SnPbSr [Cmcm] was studied in r2SCAN+rVV10, where its volume equals 31.4 Å³/atom.

Within r2SCAN+U, VAuF7 [P1] is found to have a volume of 15.0 Å³/atom.

RhEuAs [I41md] was studied in r2SCAN, where its volume equals 21.5 Å³/atom.

Within r2SCAN+rVV10, YLa6I [P-6m2] is found to have a volume of 36.6 Å³/atom.

Within r2SCAN+rVV10, cesium tetrabromopalladate(II) [P4/mmm] is found to have a volume of 40.7 Å³/atom.

Within PBEsol, Ruddlesden-Popper Sr2SnO4 [I4/mmm] (+0.8% biaxial strain in the (110) plane) is found to have a volume of 14.9 Å³/atom.

Experiment gives unstrained BaS (Fm-3m) a volume of 32.58 Å³/atom (diffraction). rock-salt barium sulfide [Fm-3m] (+1% (001) biaxial strain) was studied in PBE+D3, where its volume equals 33.4 Å³/atom.

BiZnBaAs [I4/mmm] (treated as non-magnetic) was studied in r2SCAN, where its volume equals 28.7 Å³/atom.

CdHgSe2 [P212121] was studied in r2SCAN+rVV10, where its volume equals 27.9 Å³/atom.

Within rev-vdW-DF2, TiRhRuTa [P4mm] is found to have a volume of 15.1 Å³/atom.

Within r2SCAN, U4BeBN2 [R3m] is found to have a volume of 14.6 Å³/atom.

AcC6 [P6/mmm] was studied in PBEsol, where its volume equals 11.7 Å³/atom.

Within r2SCAN, Cs2CdZrSe4 [Fddd] is found to have a volume of 38.4 Å³/atom.

Within PBEsol, Nb2Ta2TiHfC6 [P3m1] (uniaxial strain ε = +1.2% along [0001]) is found to have a volume of 11.1 Å³/atom.

ThCa2P2Br2 [R-3m] was studied in r2SCAN+rVV10, where its volume equals 28.2 Å³/atom.

Experiment gives Ca2N (R-3m) at ambient pressure a volume of 24.02 Å³/atom (298 K, diffraction). Within LDA, dicalcium nitride [R-3m] (at 3 GPa) is found to have a volume of 20.7 Å³/atom.

PdRbCN [P4mm] was studied in r2SCAN+rVV10, where its volume equals 23.9 Å³/atom.

Measurements on unstrained NaNCO (R3m) find a volume of 13.93 Å³/atom (diffraction). NaNCO [R3m] (-1% (11-20) biaxial strain) was studied in r2SCAN, where its volume equals 13.6 Å³/atom.

Within r2SCAN, Ag2ReSc2 [I4/mmm] is found to have a volume of 18.1 Å³/atom.

ScYCF2 [P3m1] was studied in r2SCAN+rVV10, where its volume equals 13.2 Å³/atom.

Experimentally, unstrained InP (F-43m) has a volume of 25.27 Å³/atom (diffraction). Within Vashishta (force field), zinc-blende indium phosphide [F-43m] (+0.75% (001) biaxial strain) is found to have a volume of 25.4 Å³/atom.

Zn3MnSe4 [P-43m] was studied in r2SCAN, where its volume equals 23.4 Å³/atom.

As measured, CdPd (P4/mmm) has a volume of 16.64 Å³/atom (diffraction). CdPd [P4/mmm] was studied in r2SCAN, where its volume equals 16.9 Å³/atom.

Measurements on TlReO4 (P21/c) find a volume of 18.22 Å³/atom (diffraction). tetragonal thallium perrhenate was studied in r2SCAN, where its volume equals 18.2 Å³/atom.